DFT results

antiperovskite Mg<sub>3</sub>BiN, Bi-site C, in the growth that favours it most by r2SCAN with HSE06 band edges => formation energy with Fermi level in mid gap 3.30 eV
monoclinic cesium calcium manganese chloride CsCaMnCl<sub>6</sub> (100) surface (C2), 10.4 Å film by r2SCAN+rVV10 => net magnetic moment 0.44 μB per atom
trigonal rubidium manganese neptunium bromide RbMnNpBr<sub>6</sub> (P-31c) by r2SCAN+U+rVV10 => energy above hull 61 meV/atom, density 4.34 g/cm³, formation energy with spin-orbit coupling -1.656 eV/atom
monoclinic Cs<sub>2</sub>HfCl<sub>4</sub>Br<sub>2</sub> (C2/m), +1% biaxial strain in the (100) plane by DFT-PBEsol => calculated band gap 3.67 eV
cubic Pd<sub>7</sub>Sn intermetallic (Fm-3m) by DFT-r2SCAN => interband ε2 (0.5 eV) 167, interband ε2 (0.75 eV) 74, interband ε2 (1 eV) 45, interband ε2 (1.25 eV) 41, interband ε2 (1.5 eV) 30, interband ε2 (2 eV) 19
Tl(0001)/In<sub>2</sub>O<sub>3</sub>(110) (bixbyite type) interface by r2SCAN+rVV10 (remark: this method failed a lab check: a work of adhesion's change between two substrates) => work of separation 1.11 J/m², work of adhesion (at most twice the metal's surface energy) 0.94 J/m², contact angle 0 degrees
rhombohedral LaAlO3 (R-3c), F on O's site next to Mg on Al's site by DFT-HSE06 (remark: a level of F_O–Mg_Al may be missing) => binding energy (positive if they attract) (between neutral defects) 5.46 eV
CsGd(SO4)2 (R32) by DFT-HSE06 => calculated least direct gap 7.31 eV
Hg3BeTe4 (I-42m) by r2SCAN+rVV10 => mean on site force constant (Hg) 64 N/m, mean on site force constant (Be) 89 N/m, mean on site force constant (Te) 113 N/m
monoclinic strontium gallium arsenide SrGa<sub>2</sub>As<sub>2</sub> (P2/m), As-site S, site 2n at 0.24 0.5 0.02, in the growth that favours it most by r2SCAN with HSE06 band edges (remark: further charges may be stable) => formation energy with Fermi level in mid gap 1.73 eV
monoclinic titanium tungsten nickel silicide TiWNi<sub>2</sub>Si<sub>4</sub> (P2/m) by LAK => calculated band gap 0.00 eV
monoclinic rubidium technetium sulfide Rb<sub>4</sub>Tc<sub>6</sub>S<sub>13</sub> (C2/c) by r2SCAN shifted to the HSE06 gap => refractive index at long wavelengths 2.79, electronic permittivity 7.76, refractive index at 589 nm 3.52, birefringence at long wavelengths 0.143, birefringence at 589 nm 0.379, onset of direct absorption at 1 per μm 1.89 eV
double half-Heusler Ti<sub>2</sub>FeNiSb<sub>2</sub> by DFT-r2SCAN => quadrupole coupling size (Sb) 53.6 MHz, highest NQR line (Sb) 14.4 MHz
cubic palladium phosphide Pd<sub>2</sub>P (Fm-3m), on the lattice of Cu2P by DFT-HSE06 => lowest optical phonon at the zone centre (negative if imaginary) 202.7 cm⁻¹
NbNiSe5 (Cmcm) by r2SCAN+rVV10 => mean Bader charge (Ni) 0.47 e, mean Bader charge (Nb) 1.68 e, mean Bader charge (Se) -0.43 e
hexagonal CaZnOS (P6<sub>3</sub>mc), on the r2SCAN structure by QSGW => calculated least direct gap 5.30 eV [measured: band gap = 4.27 eV (powder, diffuse reflectance)]
monoclinic CaMg<sub>3</sub>Zn intermetallic (P2<sub>1</sub>/m), (001) face, 7.8 Å film by DFT-r2SCAN => surface energy 0.69 J/m²
orthorhombic RaCoO<sub>2</sub>Br (Cmcm) by r2SCAN+U shifted to the HSE06 gap => refractive index at long wavelengths 1.85, electronic permittivity 3.42, refractive index at 589 nm 1.90, birefringence at long wavelengths 0.240, birefringence at 589 nm 0.279, Abbe number 24
LaGeF (Cmcm) by DFT-r2SCAN => absorption of a small sphere in water (400 to 700 nm) 12 μm²/μm³, absorption of a small sphere in water (700 to 1350 nm) 3.4 μm²/μm³
Sc4IrGa12 (Im-3m) by DFT-r2SCAN => states at the Fermi level per eV per atom of its element (Sc 3d) 0.42, states at the Fermi level per eV per atom of its element (Ir 5d) 0.28, states at the Fermi level per eV per atom of its element (Ga 4s) 0.045, states at the Fermi level per eV per atom of its element (Ga 4p) 0.15
stibnite Sb<sub>2</sub>S<sub>3</sub> (Pnma), S-site F, site 4c at 0.38 0.25 0.56 by r2SCAN+rVV10 with HSE06 band edges (remark: further charges may be stable) => emission width at 300 K (hole capture at charge -1) 0.46 eV
monoclinic actinium mercury plutonium oxide Ac<sub>2</sub>HgPuO<sub>8</sub> (P2/m) by DFT-r2SCAN => mean Bader charge (Hg) 0.96 e, mean Bader charge (Ac) 2.36 e, mean Bader charge (Pu) 2.80 e, mean Bader charge (O) -1.06 e
cubic barium thulium ruthenium oxide Ba<sub>2</sub>TmRuO<sub>6</sub> (Fm-3m) by DFT-r2SCAN => bulk modulus 155 GPa
rhombohedral thallium uranium hafnium oxide Tl<sub>2</sub>U<sub>3</sub>HfO<sub>12</sub> (R-3m) by DFT-r2SCAN => energy above hull 55 meV/atom, cohesive energy 6.32 eV/atom, density 7.32 g/cm³, formation energy with spin-orbit coupling -2.950 eV/atom
Sr3MgAl (Cmcm) by DFT-r2SCAN => plasma frequency 2.32 eV, rms Fermi velocity 3.26 ×10⁵ m/s, resistivity times mean free path 34.0 ×10⁻¹⁶ Ω m², lowest plasma frequency 2.18 eV, highest plasma frequency 2.52 eV, resistivity times mean free path along best axis 31.2 ×10⁻¹⁶ Ω m²
molybdenite (MoS<sub>2</sub>) (P6<sub>3</sub>/mmc), Cl–N defect pair (Cl<sub>S</sub>–N<sub>S</sub>) by DFT-HSE06 (remark: shallow levels aren't counted) => highest stable charge 0 e, lowest stable charge -1 e
tetragonal vanadium platinum germanide V<sub>2</sub>PtGe (P4/mmm) by DFT-r2SCAN => sizes of spin moments (with spin-orbit coupling, V) 1.48 μB
tetragonal yttrium scandium indium nitride YSc<sub>2</sub>InN (P4/mmm) by HSE12 => volume 19.1 Å³ per atom
tetragonal manganese aluminum germanide Mn<sub>6</sub>AlGe (P4/mmm) by DFT-r2SCAN => formation energy -0.14 eV per atom
BaO(100)/cubic CdSe(100) stack by r2SCAN+rVV10 with HSE06 band edges => valence offset (film less substrate) -0.641 eV, conduction offset (film less substrate) 1.20 eV
tetragonal yttrium rhodium copper germanide Y<sub>2</sub>Rh<sub>3</sub>CuGe<sub>4</sub> (P-4m2) by DFT-r2SCAN (remark: metallic, and in good metals electrons carry most of the heat) => bulk over shear modulus 4.55, longitudinal sound speed 4.74 km/s, transverse sound speed 1.95 km/s, mean sound speed 2.21 km/s, Debye temperature 254 K, minimum lattice thermal conductivity 0.71 W/(m K)
hexagonal MgNi<sub>3</sub>Ga<sub>2</sub> intermetallic (P6<sub>3</sub>/mmc) by DFT-r2SCAN => interband ε2 (0.5 eV) 44, interband ε2 (0.75 eV) 34, interband ε2 (1 eV) 23, interband ε2 (1.25 eV) 24, interband ε2 (1.5 eV) 25, interband ε2 (2 eV) 13